First-principles data

| Compound | Symmetry | System | Theory | Remark | Result | measured |
|---|---|---|---|---|---|---|
| In6Au2AgNi3 | R-3 | (0001) in-plane biaxial strain of +4.5% | r2SCAN meta-GGA | - | unit-cell parameter a 7.559 Å; c-axis length 15.23 Å; density 9.033 g/cm³; mean nearest-neighbour distance 2.624 Å; shortest In–X distance (X in the first shell) 2.711 Å; d_max from In to its first coordination shell 2.948 Å | - |
| MgBr2 | P-3m1 | - | MS2 | - | unit-cell parameter a 3.836 Å; c-axis length 6.700 Å | a = 3.81, c = 6.26 Å (CdI2 type) |
| Ir3Ba2O8 | C2/m | - | r2SCAN meta-GGA | - | unit-cell parameter a 11.93 Å; lattice constant b 6.448 Å; c-axis length 5.445 Å; density 8.286 g/cm³; mean nearest-neighbour distance 2.087 Å; angle β between the conventional lattice vectors a and c 110.4 ° | - |
| Ni3B | Pnma | - | DFT (PBEsol) | - | unit-cell parameter a 5.131 Å; lattice constant b 6.546 Å; c-axis length 4.332 Å | a = 5.222, b = 6.617, c = 4.392 Å (polycrystal, 293 K, Guinier powder X-ray diffraction, on the paper's own axes) |
| ordered ZnS0.5Se0.5 | P1 | Al(Zn) (site 3 of 8), 1 out of 16 | r2SCAN meta-GGA | - | unit-cell parameter a 3.961 Å; lattice constant b 7.507 Å; c-axis length 12.12 Å; average distance from the dopant site to its 4 nearest neighbors 2.338 Å; change in average atomic volume 1.149 % | - |
| D024 HfPd3 | P63/mmc | - | r²SCAN0 | - | unit-cell parameter a 5.594 Å; c-axis length 9.195 Å | a = 5.595, c = 9.192 Å (DO24) |
| CuNi2Se6 | C2/m | - | r²SCAN+D3(BJ) | - | unit-cell parameter a 11.06 Å; lattice constant b 3.527 Å; c-axis length 8.439 Å; density 6.649 g/cm³; mean nearest-neighbour distance 2.388 Å; angle β between the conventional lattice vectors a and c 96.51 ° | - |
| SnSb2Te4 | R-3m | at 6 GPa | r²SCAN+rVV10 | - | unit-cell parameter a 4.206 Å; c-axis length 39.81 Å; density 7.129 g/cm³; mean nearest-neighbour distance 2.990 Å; shortest Sn–X distance (X in the first shell) 3.040 Å; d_max from Sn to its first coordination shell 3.040 Å | SnSb2Te4 (R-3m) at ambient pressure: a = 4.296, c = 41.542 Å (powder X-ray diffraction at room temperature); SnSb2Te4 (trigonal, R-3m) at ambient pressure: density 6.493 g/cm³ (calculated from lattice parameters) |
| zinc-blende GaSb | F-43m | at 1.5 GPa | r2SCAN meta-GGA | - | unit-cell parameter a 6.080 Å; density 5.659 g/cm³; mean nearest-neighbour distance 2.633 Å; shortest Ga–X distance (X in the first shell) 2.633 Å; d_max from Ga to its first coordination shell 2.633 Å; relative volume variation -2.587 % | GaSb (F-43m) at ambient pressure: density 5.61 g/cm³ (300 K); GaSb (zincblende, F-43m) at ambient pressure: a = 6.096 Å (298 K) |
| SiO2 | C2/c | Nb(Si) (site 1 of 2), 1 out of 18 | HSE06 hybrid DFT | - | unit-cell parameter a 14.21 Å; lattice constant b 5.014 Å; c-axis length 8.905 Å; average distance from the dopant site to its 4 nearest neighbors 1.900 Å; change in average atomic volume 2.557 % | - |
| AlSrB2O6 | R-3 | external pressure of 2 GPa | r2SCAN meta-GGA | - | unit-cell parameter a 4.872 Å; c-axis length 15.52 Å; density 3.626 g/cm³; mean nearest-neighbour distance 1.538 Å; shortest Sr–X distance (X in the first shell) 2.626 Å; d_max from Sr to its first coordination shell 2.626 Å | - |
| MgLa2SiO6 | I4/m | Li substituting for Mg, 1 in 4 | r2SCAN meta-GGA | - | unit-cell parameter a 5.371 Å; c-axis length 7.623 Å; average distance from the dopant site to its 6 nearest neighbors 2.049 Å; change in average atomic volume -0.255 % | - |
| SnTe | Pnma | external pressure of 4 GPa | r²SCAN+rVV10 | - | unit-cell parameter a 11.85 Å; lattice constant b 4.322 Å; c-axis length 4.483 Å; density 7.127 g/cm³; mean nearest-neighbour distance 2.915 Å; shortest Sn–X distance (X in the first shell) 2.915 Å | SnTe (Fm-3m) at ambient pressure: density 6.5 g/cm³ |
| ZnMgSeS | P1 | (001) in-plane biaxial strain of -1.2% | r2SCAN meta-GGA | - | unit-cell parameter a 3.801 Å; lattice constant b 6.158 Å; c-axis length 7.741 Å; density 3.798 g/cm³; mean nearest-neighbour distance 2.393 Å; shortest S–X distance (X in the first shell) 2.314 Å | - |
| Y5InN6 | P2/m | +1.6% biaxial strain in the (010) plane | HSE06 hybrid DFT | - | unit-cell parameter a 6.035 Å; lattice constant b 3.403 Å; c-axis length 8.498 Å; density 6.121 g/cm³; mean nearest-neighbour distance 2.416 Å; shortest Y–X distance (X in the first shell) 2.413 Å | - |
| PdTa | P4/nmm | - | r2SCAN meta-GGA | - | unit-cell parameter a 3.288 Å; c-axis length 6.065 Å; density 14.56 g/cm³; mean nearest-neighbour distance 2.695 Å; shortest Pd nearest-neighbor distance 2.695 Å | - |
| ZrHf3S5Te3 | Pm | - | r²SCAN+D3(BJ) | - | unit-cell parameter a 6.483 Å; lattice constant b 3.755 Å; c-axis length 12.67 Å | - |
| CuRh3Ca2Sb4 | C222 | Cd(Ca), 1 out of 6 | r2SCAN meta-GGA | - | unit-cell parameter a 6.376 Å; lattice constant b 6.370 Å; c-axis length 10.57 Å; average distance from the dopant site to its 18 nearest neighbors 3.553 Å; change in average atomic volume 0.252 % | - |
| GeS2 | I-42d | - | r2SCAN meta-GGA | - | unit-cell parameter a 5.680 Å; c-axis length 9.013 Å | a = 5.48, c = 9.143 Å (diffraction) |
| BaNaTeF | P4/nmm | - | r2SCAN meta-GGA | - | unit-cell parameter a 4.660 Å; c-axis length 10.17 Å; density 4.615 g/cm³; mean nearest-neighbour distance 2.881 Å | - |
| Cu2Rh3Y | P6/mmm | - | r2SCAN meta-GGA | - | unit-cell parameter a 5.214 Å; c-axis length 4.029 Å | - |
| Sn2SrRb2S4 | C2/m | (001) in-plane biaxial strain of +1% | HSE06 hybrid DFT | - | unit-cell parameter a 18.02 Å; lattice constant b 4.173 Å; c-axis length 8.431 Å; density 3.662 g/cm³; mean nearest-neighbour distance 2.761 Å; shortest S–X distance (X in the first shell) 2.499 Å | - |
| TiSSe | I212121 | - | DFT (PBEsol) | - | unit-cell parameter a 5.472 Å; lattice constant b 5.506 Å; c-axis length 10.16 Å; density 3.447 g/cm³; mean nearest-neighbour distance 2.303 Å; shortest Ti–X distance (X in the first shell) 2.262 Å | - |
| LiNaBF5 | C2/c | - | r2SCAN meta-GGA | doubtful: two programs disagree under PBEsol | unit-cell parameter a 7.891 Å; mean Li–neighbor distance (6 nearest neighbors) 2.100 Å | - |
| MnP-type CrAs | - | - | revPBE | - | unit-cell parameter a 5.653 Å; lattice constant b 3.681 Å; c-axis length 6.229 Å | a = 5.652, b = 3.465, c = 6.209 Å (powder X-ray diffraction, on the paper's own axes) |
| Al3In4P4Sb3 | R3m | - | r2SCAN meta-GGA | - | unit-cell parameter a 4.249 Å; c-axis length 73.02 Å; density 4.491 g/cm³; mean nearest-neighbour distance 2.524 Å | - |
| GaRuMg | Pmmm | (100) in-plane biaxial strain of +2.4% | r2SCAN meta-GGA | - | unit-cell parameter a 2.888 Å; lattice constant b 4.121 Å; c-axis length 4.672 Å; density 5.827 g/cm³; mean nearest-neighbour distance 2.593 Å; shortest Ru–X distance (X in the first shell) 2.516 Å | - |
| Ni5Si | Cmmm | spin polarisation off | r2SCAN meta-GGA | - | unit-cell parameter a 3.507 Å; lattice constant b 10.21 Å; c-axis length 3.487 Å; density 8.553 g/cm³; mean nearest-neighbour distance 2.420 Å | - |
| Ga7N4P3 | Cm | As(N) (site 2 of 4), 1 out of 12 | r2SCAN meta-GGA | - | unit-cell parameter a 6.081 Å; lattice constant b 3.512 Å; c-axis length 20.28 Å; average distance from the dopant site to its 4 nearest neighbors 2.384 Å; change in average atomic volume 3.321 % | - |
| V2Nb5 | I4/mmm | (001) in-plane biaxial strain of -3.6% | r2SCAN meta-GGA | - | unit-cell parameter a 3.109 Å; c-axis length 23.40 Å; density 8.315 g/cm³; mean nearest-neighbour distance 2.730 Å; shortest V–X distance (X in the first shell) 2.611 Å; d_max from V to its first coordination shell 3.394 Å | - |
| WIr3O8 | Immm | - | r2SCAN meta-GGA | - | unit-cell parameter a 6.296 Å; c-axis length 6.474 Å; density 11.32 g/cm³; mean nearest-neighbour distance 1.961 Å | - |
| BeCN2 | - | (100) film, ≈9-Å-thick layer, indices in the ordered crystal's lattice basis | DFT (PBEsol) | - | unit-cell parameter a 2.961 Å; lattice constant b 8.582 Å; mean nearest-neighbour distance 1.334 Å; distance between the outermost atomic planes 7.849 Å | - |